Simulation summary

crystal & space group & case & functional & result & experimental value \\
\hline
Au & Fm-3m & at 4.5 GPa & PET-OMAD-S (machine-learned potential) & coefficient of linear expansion at 300 K averaged over the three principal axes 14.22 ppm/K; Gruneisen gamma at 300 K 3.239; constant-pressure heat capacity (Cp) at 300 K 25.47 J/(mol K); entropy at 298.15 K 46.45 J/(mol K) & Au (Fm-3m) at ambient pressure: heat capacity 26 J/(mol K), standard entropy 47.4 J/(mol K) (298.15 K, evaluated compilation); Au (fcc, Fm-3m) at ambient pressure: linear thermal expansion coefficient 14 10⁻⁶/K (273 to 373 K), Grüneisen parameter 3.17 \\
L11 PtCu & R-3m & - & r2SCAN with the coupling to phonons & r2SCAN Sommerfeld coefficient 2.03 mJ/(mol K²) & PtCu (Fm-3m): Sommerfeld coefficient 1.65 mJ/(mol K²) (disordered) \\
rutile SnO2 & P42/mnm & - & PET-OMAD-S (machine-learned potential) & coefficient of linear expansion at 300 K averaged over the three principal axes 4.042 ppm/K; Gruneisen gamma at 300 K 0.842; constant-pressure heat capacity (Cp) at 300 K 56.88 J/(mol K); entropy at 298.15 K 55.95 J/(mol K) & linear thermal expansion coefficient 3.4 10⁻⁶/K (300 K, average over axes), Grüneisen parameter 0.88, heat capacity 52.6 J/(mol K) (tetragonal, 298 K), standard entropy 49.04 J/(mol K) (298.15 K) \\
vacancy-ordered double perovskite Cs2TeI6 & - & - & r2SCAN+rVV10, harmonic & ratio of the frequencies just above and just below the lowest phonon gap in r2SCAN (1 for a gapless spectrum) 1.5; DFT-r2SCAN zero point energy 12.2 meV atom⁻¹; r2SCAN phonon entropy Sph(298 K) 524.7 J/(mol K) & - \\
hcp Ru & P63/mmc & - & PBEsol & entropy at 298.15 K 27.48 J/(mol K) & standard entropy 29 J/(mol K) (298 K) \\
Ag2HgF4 & P43212 & - & a learned potential, harmonic, at constant volume, on a structure that the potential relaxed and DFT didn't & MLIP harmonic CV(298 K) 161.7 J/(mol K) & - \\
Au4Al3Ga5 & P-43m & - & PBEsol & coefficient of linear expansion at 300 K averaged over the three principal axes 13.53 ppm/K; Gruneisen gamma at 300 K 1.750; constant-pressure heat capacity (Cp) at 300 K 292.7 J/(mol K); entropy at 298.15 K 444.4 J/(mol K) & - \\
ScZr2C3 & P-3m1 & - & PBEsol, quasi-harmonic to first order, at constant pressure, with the electrons' part, if any & molar heat capacity Cp at 300 K using the PBEsol functional 117.0 J/(mol K) & - \\